Computed values

NiCu15 (#187)
functional: GGA-PBEsol
bulk modulus K: 171 GPa

alpha-OsP4 (P21/c)
functional: r²SCAN
bulk modulus K: 177 GPa

TlCl3 (#70)
functional: r²SCAN
bulk modulus K: 11 GPa

Sb3AsTe6 (R3m)
functional: r²SCAN
bulk modulus K: 22 GPa

BaMg2InSn (#129)
functional: r²SCAN
bulk modulus K: 39 GPa

ScAgAu (#107)
functional: r²SCAN
bulk modulus K: 115 GPa

Ti2NiB3 (#166)
functional: r²SCAN
bulk modulus K: 221 GPa

Ti3Nb2Pd (#123)
functional: GGA-PBEsol
bulk modulus K: 155 GPa

Sr3Ni2O6 (#167)
functional: r²SCAN+U
bulk modulus K: 128 GPa

Cu3Sn (#63)
functional: r²SCAN
bulk modulus K: 125 GPa
experiment: bulk modulus = 113.8 GPa (by the pulse-echo method)

Ni7Ga3 (#12)
functional: r²SCAN
bulk modulus K: 196 GPa

Ba2Au3Si (#25)
functional: r²SCAN
bulk modulus K: 54 GPa

MgNi4As2 (P42/mnm)
functional: r²SCAN
bulk modulus K: 150 GPa

TmAgP2Se6 (P-31c)
functional: r²SCAN+rVV10
bulk modulus K: 27 GPa

Co4ZnAl5 (#123)
functional: r²SCAN
bulk modulus K: 153 GPa

TiV2Mn3 (#123)
functional: r²SCAN
bulk modulus K: 58 GPa